Crystal & Symmetry & Case & Theory & Remark & Result & experiment \\
\hline
V2Ni3Pd & Pmm2 & - & r2SCAN & - & spin polarisation at Fermi level -2 % & - \\
berndtite (stannic sulfide) & P-3m1 & - & r2SCAN and r2SCAN+rVV10 & - & static dielectric constant 13 & static permittivity = 6.2 (along c) \\
LaMgSn2 & I-42m & - & r2SCAN & - & mean phonon frequency 115 cm-1; Debye temperature of the mean phonon frequency 220 K; widest phonon gap 32 cm-1; zero point energy 21.3 meV/atom; isochoric specific heat at 298 K 0.242 J/(g K) & - \\
BaRa2In3Si3H3 & R3 & - & rMS-RPBEl & - & volume 25 Å³/atom & - \\
Ru3Si & Fm-3m & - & SCAN+rVV10 & - & density of states within about 0.2 eV of the Fermi level 0.970 states/eV per atom; mean Fermi velocity 2.867 10⁵ m/s; spin polarisation near the Fermi level 26.20 %; largest spin moment on one atom 1.524 μB & - \\
Nb2SSeTe2 & P3m1 & P3m1 order with 0% unlike pairs & r2SCAN+rVV10 & - & density of states within about 0.4 eV of the Fermi level 0.727 states/eV per atom & - \\
ScNi6Al6 & Immm & - & r2SCAN & - & resistivity times mean free path along worst axis 25.4 ×10⁻¹⁶ Ω m²; spin polarisation of current 7 % & - \\
PbGe9Si2 & P3m1 & - & PET-MAD-S 1.6 (machine-learned potential) & - & elastic constant C44 28.83 GPa; Poisson's ratio (Hill average) 0.259; longitudinal speed of sound in a polycrystal 4.482 km/s; transverse speed of sound in a polycrystal 2.556 km/s; elastic Debye temperature 293.9 K & - \\
Y8Si3PS4 & R-3m & - & r2SCAN & - & permittivity at 633 nm (ε1) 4.8; permittivity at 633 nm (ε2) 10 & - \\
Hf5Sb9 & P4/n & - & r2SCAN & - & states at the Fermi level per eV per atom of its element (Hf 5d) 0.48; states at the Fermi level per eV per atom of its element (Sb 5s) 0.021; states at the Fermi level per eV per atom of its element (Sb 5p) 0.23 & - \\
Sr4Zn2TaSbO10F2 & Cm & ion: Mn2+ & a hybrid's calculation of manganese's light (HSE06 ΔSCF on r2SCAN+U's structure, scaled to measurement) & - & energy of Mn²⁺'s emission 1.87 eV & - \\
MnAu5Al2 & Pbam & - & r2SCAN & - & quadrupole coupling size (Al) 2.49 MHz; highest NQR line (Al) 0.721 MHz & - \\
YMn2C2 & Fddd & - & r2SCAN & - & mean interband ε2 from 800 to 2500 nm 30 & - \\
MoNi3/InAs (001) interface & - & - & r2SCAN with HSE06 band edges & this method failed its lab check & electron barrier -0.40 eV; hole barrier 0.65 eV & - \\
(100) spinel FeRh2S4 surface & - & top layer 2 S, then 2 Rh, from the bulk band edges & HSE06 & - & surface ionization energy 6.5 eV & - \\
CaAu6Zn6 & Immm & - & r2SCAN & - & states at the Fermi level 0.27 per eV per atom & - \\
SiC & P3m1 & +2% biaxial strain in the (11-20) plane, other dimensions held & LDA & - & calculated smallest direct gap 2.797 eV & unstrained SiC (3C, F-43m): smallest direct gap = 6.0 eV (298 K) \\
NbRh2Pd2 & Cmcm & - & r2SCAN & - & resistivity times mean free path along worst axis 22.9 ×10⁻¹⁶ Ω m² & - \\
Sr2HgBi2 & Cmc2_1 & - & r2SCAN+rVV10 & - & interband ε2 (0.5 eV) 4.4; interband ε2 (0.75 eV) 4.7; interband ε2 (1 eV) 5.1; interband ε2 (1.25 eV) 5.9; interband ε2 (1.5 eV) 7.8; interband ε2 (2 eV) 17 & - \\
RuPt2 & I4/mmm & - & rSCAN & - & density of states within about 0.2 eV of the Fermi level 1.348 states/eV per atom; mean Fermi velocity 4.096 10⁵ m/s & - \\
ordered ZnTe0.5Se0.5 & R3m & - & r2SCAN and r2SCAN+rVV10 & signs depend on the cell's orientation & ions' part of the Pockels coefficient (r33) 0.25 pm/V; ions' part of the Pockels coefficient (r22) 0.14 pm/V; ions' part of the Pockels coefficient (r13) 0.13 pm/V; ions' part of the Pockels coefficient (r51) 0.10 pm/V & - \\
Rb3Sc2F9 & R-3c & - & r2SCAN & - & nearest neighbours (Sc–F) 1.94 Å; nearest neighbours (Rb–F) 2.97 Å & - \\
Pb2P2S6 (lead thiohypodiphosphate) & P2_1/c & - & r2SCAN & - & energy above hull 0.0 meV/atom; cohesive energy 3.56 eV/atom; density 4.65 g/cm³; formation energy with spin-orbit coupling -0.490 eV/atom & density = 4.814 g/cm³ (monoclinic, X-ray density) \\
Gd2Cl3 (gadolinium sesquichloride) & C2/m & at 600 K & r2SCAN+rVV10 & - & cubic forces at classical thermal displacements percent of harmonic 30; four phonon percent of heat carrying phonons scattering 11; tunnelling percent of conductivity 7 & - \\
HgZnS2 & R3m & (11-20) surface, 5.9 Å film & LDA & - & surface ionization energy 6.0 eV & - \\
BiSiTe3 & P-31m & self-trapped hole (STH) & r2SCAN+rVV10 & no self-trapped carrier was found & trapping energy 0.00 eV & - \\
La2Ni2Zn & Immm & (011) surface, ending in La over Ni & r2SCAN & - & surface energy 0.8 J/m2 & - \\
RbSi3BO8 & C2 & - & r2SCAN & - & hole mass (at 12° from c) 3.2 m_e; hole mass (at 12° from the normal to the bc plane) 7.0 m_e & - \\
RhNpRuO6 & P-31c & - & r2SCAN & - & electron mass (in the ab plane) 8.3 m_e; electron mass (along c) 3.5 m_e & - \\
Li6PO5I & F-43m & - & SOGGA & - & Poisson's ratio (Hill average) 0.252; longitudinal speed of sound in a polycrystal 5.917 km/s; transverse speed of sound in a polycrystal 3.409 km/s; elastic Debye temperature 502.4 K & - \\
Sc8Hf & I4/mmm & - & r2SCAN & - & resistivity times mean free path along worst axis 37.5 ×10⁻¹⁶ Ω m² & - \\
La4AuGaN & Cmcm & - & r2SCAN & - & nearest neighbours (La–N) 2.51 Å; nearest neighbours (La–Au) 2.88 Å; nearest neighbours (La–Ga) 3.04 Å & - \\